DFT results

Q: What does GGA-PBEsol give for Co1 H3 La1 (space group Cmcm, no. 63)?
A: The max. atomic moment is 0.65 μB, the μ_0M is 0.00 T, the absolute DOS spin polarization at E_F is 0.0 % and the E(lowest non-FM order) − E(FM) is -34 meV per magnetic atom.

Q: What does r²SCAN give for Bi2 Cu8 S9 (space group R-3m, no. 166)?
A: The atomic volume is 19 Å^3/atom.

Task: estimate the r2SCAN+rVV10 result for Al4 Li9 (space group C2/m, no. 12).
Answer: E_f -0.2 eV per atom

In experiments on Mg2FeH6 (Fm-3m), the formation enthalpy is -232.2 kJ/mol, or -0.2674 eV/atom.
Q: What does SevenNet-0 (machine-learned potential) give for Mg2FeH6 (space group Fm-3m)?
A: The E_f is -0.3 eV per atom.

Q: What does r²SCAN give for B6 Eu2 Ir9 (space group P6/mmm, no. 191)?
A: The shear modulus is 129 GPa and the E is 328 GPa.

Q: What does r²SCAN give for Hf2Ge (space group I4/mcm)?
A: The E_f is -0.7 eV per atom.

Task: estimate the HSEsol result for LuGeCl7 (space group R-3).
Answer: calculated lowest direct bandgap 6.07 eV, density 2.31 g/cm³ and decomposition energy (negative if stable) 1 meV per atom

Q: What does r2SCAN+U give for Fe1 O6 Os2 (space group P42/mnm, no. 136)?
A: The shear modulus is 86.8 GPa and the E is 233 GPa.

Task: estimate the r2SCAN+rVV10 result for B1 Bi1 O3 (space group P32, no. 145).
Answer: net magnetization 0.0 μB per atom

As measured, Ni3 Te2 (P21/m) has a volume of 17.41 Å³/atom (diffraction).
Task: estimate the r2SCAN+rVV10 result for Ni3 Te2 (space group P21/m, no. 11).
Answer: atomic volume 17 Å^3/atom

Task: estimate the r²SCAN result for type-I clathrate Ba4Ni3Ge20.
Answer: density 6.03 g/cm³, decomposition energy (negative if stable) 21 meV per atom, E_coh 4.01 eV per atom and electronic DOS g(E_F) 0.43 per eV per atom

Task: estimate the r²SCAN result for Mn1 Si1 Y1 (space group I4/mmm, no. 139).
Answer: E_f -0.6 eV per atom